Calculated properties

Crystal	Space group	Case	Functional	Remark	E_f [eV/atom]	experimental value
Pt₃Lu₄N₄	#215	-	r2SCAN+rVV10	-	-0.7	-
ScRb₃Sb₂Te₆	#12	-	r2SCAN+rVV10	-	-0.9	-
VCuLi₂Se₂S₂	#25	-	DFT (r2SCAN)	-	-1.0	-
PdIn2	I4/mcm	-	BEEF-vdW	-	-0.4	-
Pt₄Pd₃	#71	-	DFT (r2SCAN)	-	0.0	-
GaIn₃Zn₄La₂	#115	-	DFT (r2SCAN)	-	-0.5	-
ReTi₂V₉	#65	-	PET-OMat-S (machine-learned potential)	-	-0.1	-
MgSc₈C₅	#12	-	DFT (r2SCAN)	-	-0.5	-
Ba2Pt4In3	Cmce	-	DFT (r2SCAN)	-	-0.7	-
La0.375Y0.625VO3	P21/c	random alloy	r2SCAN+U	-	-3.3	-
Ga2AlBSb4	P-42m	-	DFT (LDA)	-	0.1	-
AuCu3-type Pd₃Y	-	-	BEEF-vdW	-	-0.9	formation enthalpy = -316 kJ/mol (direct synthesis calorimetry)
TlAg2CaCl8	P2/m	-	r2SCAN+rVV10	-	-1.2	-
Ti₃Bi₂O₉	#4	-	r2SCANh	-	-2.6	-
CoTa₂	#140	-	DFT (r2SCAN)	-	-0.2	-
Bi2O2Se	I4/mmm	-	vdW-DF3-opt2	-	-1.1	formation enthalpy = -437.7 kJ/mol, or -0.9072 eV/atom (298 K, temperature dependence of measured decomposition pressure)
In3Ga5Se4S4	Pm	-	HSE06+D3(BJ)	doubtful: it includes the strain energy of another functional's geometry	-0.7	-
C₆H₁₈HgMnN₄Sb₂Se₅	#2	-	r2SCAN+rVV10	-	-0.2	-
HgAg₂SiTe₂S₂	#5	-	r2SCAN+rVV10	-	-0.2	-
MoMgF₈	#4	-	r2SCAN+rVV10	-	-3.0	-
CoCu4Sn7	Cmm2	-	DFT (r2SCAN)	-	0.2	-
BaSr₂P₂O₈	#166	-	DFT (r2SCAN)	-	-3.1	-
InS	#157	-	DFT (r2SCAN)	-	-0.6	InS (Pnnm): formation enthalpy = -33 kcal/mol (298 K)
PtPdCa₂H₈	#12	-	RPA@r2SCAN	-	-0.4	-